First-principles data

Within r²SCAN, RuSi2Se2 (P21/c) is found to have an electronic contribution to the dielectric constant from r2SCAN of 16.64. Within r²SCAN, Li4Cu(C6H4O3N)4(OH)·3H2O (P1) is found to have an electronic contribution to the dielectric constant from r2SCAN of 2.87. Mg2O5Te (Cmcm) was studied in r²SCAN, where its electronic contribution to the dielectric constant from r2SCAN equals 3.14. Within r²SCAN, Ba3O7Ti2 (Fmm2) is found to have an electronic contribution to the dielectric constant from r2SCAN of 4.86. Within r²SCAN, chalcopyrite MgSiP2 (I-42d) is found to have an electronic contribution to the dielectric constant from r2SCAN of 7.71. In the lab, it shows an electronic permittivity of 7.622 (single crystal, along c, ellipsometry). Within r²SCAN, AgSTl (Pnma) is found to have an electronic contribution to the dielectric constant from r2SCAN of 11.88. As3Ca2CuGa2 (P-6m2) was studied in r²SCAN, where its electronic contribution to the dielectric constant from r2SCAN equals 12.17. Within r²SCAN, PbBiCuO2S (P4/nmm) is found to have an electronic contribution to the dielectric constant from r2SCAN of 9.10. Within r²SCAN, Nd3GaO6 (Cmc21) is found to have an electronic contribution to the dielectric constant from r2SCAN of 4.00. I8In2Pd (C2/m) was studied in r²SCAN, where its electronic contribution to the dielectric constant from r2SCAN equals 4.99. Within r²SCAN, BaCO3 (barium carbonate) (P-62m) is found to have an electronic contribution to the dielectric constant from r2SCAN of 2.66. Within r²SCAN, K2MgO2 (Ibam) is found to have an electronic contribution to the dielectric constant from r2SCAN of 2.76.